First-principles data

| Crystal | Symmetry | experiment | Theory | Remark | Result |
|---|---|---|---|---|---|
| tetragonal Ir₅CrSc₂B₂ | P4/mbm | - | DFT-PBE | - | maximum local magnetic moment 2.42 μB; volume magnetization μ_0M 0.00 T; magnitude of the spin polarization at the Fermi level 0.0 %; energy advantage of parallel spin alignment over the best alternative arrangement -7 meV per magnetic atom |
| cubic BaF₂ | - | highest zone-centre phonon = 240.9 cm⁻¹ (fluorite, single crystal, 300 K, Raman spectroscopy) | DFT-PBEsol | without LO-TO splitting | highest-frequency Γ mode without LO–TO splitting 243 cm^-1 |
| hexagonal HgRb | P6₃/mmc | - | DFT-r2SCAN | - | volumetric mass density 5.07 g/cm^3; decomposition energy (negative if stable) 47 meV/atom; E_coh 0.81 eV per atom; Fermi-level density of states 0.60 per eV per atom |
| tetragonal Th₂Ac | I4/mmm | - | DFT-PBEsol | - | formation energy 0.1 eV per atom |
| monoclinic SbPO₄ | P2₁/m | - | DFT-r2SCAN | - | electronic dielectric constant 3.51 |
| cubic TlLu | Pm3̄m | - | DFT-r2SCAN | - | volumetric mass density 12.33 g/cm^3; E_coh 3.51 eV per atom; Fermi-level density of states 0.72 per eV per atom |
| cubic CdCs₂I₄ | Fd3̄m | - | r²SCAN+rVV10 | - | volumetric mass density 3.94 g/cm^3; decomposition energy (negative if stable) 102 meV/atom; E_coh 2.49 eV per atom |
| trigonal IrLu₂O₆ | P312 | - | DFT-r2SCAN | - | magnetic moment 0.0 μ_B/atom |